Task: estimate the r²SCAN+rVV10 result for HfTiV2Ge2 (I4mm).
Answer: V/N 15.6 Å³ per atom

Q: What does mBEEF give for Sr$_2$RuH$_6$ (Fm$\bar{3}$m) (biaxial ε$_∥$ = +2%, (001) plane)?
A: The V/N is 12.9 Å³ per atom.
Measurements on unstrained Sr2RuH6 (Fm-3m) find a volume of 12.19 Å³/atom (diffraction).